Sr2Al2O5 (strontium aluminum oxide) (C2/m) by hybrid DFT (HSE06) → cell volume per atom 12.7 Å³/atom
Au2 Bi1 Ge2 Sb1 (Pm), -0.5% uniaxial strain along [001] by r²SCAN+SOC → cell volume per atom 22.9 Å³/atom
C6H12MnO14P2 (P-1) by r²SCAN+U+rVV10 → cell volume per atom 9.2 Å³/atom [expt.: volume 9.82 Å³/atom (diffraction)]
CoZnSi (P21/m) by DFT (r2SCAN) → cell volume per atom 13.4 Å³/atom
F8 Ge4 Mg1 O16 V8 (P1) by r²SCAN+U → cell volume per atom 11.6 Å³/atom
Mn-Fe-Al compound Mn2Fe5Al (I4/mmm) by DFT (r2SCAN) → cell volume per atom 12.4 Å³/atom
Pd3Si4 (C2/m), +1% biaxial strain in the (100) plane by SevenNet-0 (machine-learned potential) → cell volume per atom 16.2 Å³/atom
Cd5 Se4 Te1 (R3m), -0.5% biaxial strain in the (11-20) plane by DFT-PBEsol → cell volume per atom 29.2 Å³/atom
PZT 50/50 (Cm) by DFT (r2SCAN) → cell volume per atom 13.8 Å³/atom
C6H5Br3Se (C2/c) by r²SCAN+rVV10 → cell volume per atom 15.7 Å³/atom [expt.: volume 15.66 Å³/atom (203 K, diffraction)]
Y4AlSi4 (C2/m) by DFT (r2SCAN) → cell volume per atom 21.0 Å³/atom
La-In compound La3In2 (Immm), -2.4% biaxial strain in the (010) plane by HSEsol+SOC → cell volume per atom 30.0 Å³/atom
Ruddlesden–Popper Ba3Zr2O7 by DFT (r2SCAN) → cell volume per atom 16.1 Å³/atom
Mn-Pt-Au compound Mn5Pt4Au (P4/mmm), spins ferromagnetic by DFT (r2SCAN) → cell volume per atom 15.3 Å³/atom
Mn-Ta-Al compound Mn2TaAl (Fm-3m) by DFT (r2SCAN) → cell volume per atom 14.5 Å³/atom
V4InAlC2 (P-6m2) by DFT (LDA) → cell volume per atom 12.1 Å³/atom
HfRu2Sb (P4/mmm) by DFT (r2SCAN) → cell volume per atom 16.6 Å³/atom
C16H26O2S2 (P-1) by r²SCAN+rVV10 → cell volume per atom 8.6 Å³/atom [expt.: volume 9.39 Å³/atom (293 K, diffraction)]
F1 Nb2 O7 Sb1 (Cmmm) by DFT-PBEsol → cell volume per atom 12.0 Å³/atom
BaMgFe4O7 (Cc) by r²SCAN+U → cell volume per atom 12.9 Å³/atom
Ba-Ni-Sn compound BaNiSn2 (R-3m) by hybrid DFT (HSE06) → cell volume per atom 27.1 Å³/atom
ZrHfO4 (zirconium hafnium oxide) (I4_1/a) by vdW-DF2 → cell volume per atom 12.0 Å³/atom
Ge3 N8 Si3 (P-6) by WC → cell volume per atom 11.5 Å³/atom
Y-Pd compound YPd2 (Fd-3m) by DFT-PBEsol (remark: doubtful: two programs disagree under PBEsol) → cell volume per atom 18.2 Å³/atom
Ti3NbMoGe3 (titanium niobium molybdenum germanide) (P4mm) by SevenNet-l3i5 (machine-learned potential) (remark: doubtful: it relaxed to a cell whose proportions differ from the given one's by over 8%) → cell volume per atom 16.3 Å³/atom
Zr-Ni-Cu compound Zr2Ni9Cu (P4/mmm) by DFT (r2SCAN) → cell volume per atom 12.1 Å³/atom
NiIrCuSn (F-43m) by DFT (r2SCAN) → cell volume per atom 14.1 Å³/atom
Hf-Zr-Ni compound Hf3ZrNi6 (Cm) by N12 → cell volume per atom 14.7 Å³/atom
Ge2 Pb2 S1 Te3 (R3m), +1.2% biaxial strain in the (0001) plane by DFT-PBEsol → cell volume per atom 28.1 Å³/atom
PbZnIn2O6 (lead zinc indium oxide) (R3) by DFT (r2SCAN) → cell volume per atom 12.6 Å³/atom
NiAl2B2 (nickel aluminum boride) (P4/mbm) by SevenNet-0 (machine-learned potential) → cell volume per atom 10.0 Å³/atom
ZrAgZn10 (Pmmm) by DFT (r2SCAN) → cell volume per atom 15.5 Å³/atom